When Sr2CoRuO6 in Cmc21 is calculated with r2SCAN+U, the average volume per atom is 12 Å³/atom.
When Sr in Fm-3m is calculated with MS2, the average volume per atom is 55 Å³/atom. As measured, Sr (Fm-3m) has a volume of 56.32 Å³/atom (diffraction).
We ran DFT-PBEsol on antifluorite Mg2Si and found that its average volume per atom is 21 Å³/atom. Measurements on it find a volume of 21.34 Å³/atom (diffraction).
We ran DFT-PBE on AgO in P2_1/c and found that its average volume per atom is 14 Å³/atom. In experiments on AgO (P21/c), the volume is 13.33 Å³/atom (diffraction).
We ran DFT-PBE on LaCoGe in I41md and found that its average volume per atom is 21 Å³/atom. In experiments on LaCoGe (P4/nmm), the volume is 20.60 Å³/atom (diffraction).
When LiAuS in Fddd is calculated with DFT-r2SCAN, the average volume per atom is 19 Å³/atom. When LiAuS (Fddd) is measured, the volume is 18.69 Å³/atom (153 K, diffraction).
We ran DFT-r2SCAN on Ba4PtGa2 in P-3m1 and found that its average volume per atom is 42 Å³/atom.
We ran DFT-PBE on CsCl-type TiRh and found that its average volume per atom is 15 Å³/atom. In experiments on TiRh (P4/mmm), the volume is 14.60 Å³/atom (diffraction).
When Cs3TlCl4 in Im-3m is calculated with r2SCAN+rVV10, the average volume per atom is 32 Å³/atom.
We ran r2SCAN+rVV10 on Tl2SiP2 in Ibam and found that its average volume per atom is 25 Å³/atom.
When L1₁-ordered PtCu (at a pressure of 10 GPa) is calculated with DFT-r2SCAN, the average volume per atom is 13 Å³/atom.
When CsAgTe in P6_3/mmc is calculated with DFT-PBE, the average volume per atom is 39 Å³/atom.
When Zr3CON in Imm2 is calculated with DFT-PBE, the average volume per atom is 13 Å³/atom.
When KLiTe in Pnma is calculated with HSE06+D3, the average volume per atom is 26 Å³/atom. As measured, KLiTe (P4/nmm) has a volume of 30.12 Å³/atom (diffraction).
When SbS2 in P-3m1 is calculated with DFT-PBEsol, the average volume per atom is 23 Å³/atom.
We ran DFT-r2SCAN on Na3LuSb2 in I-42d and found that its average volume per atom is 31 Å³/atom.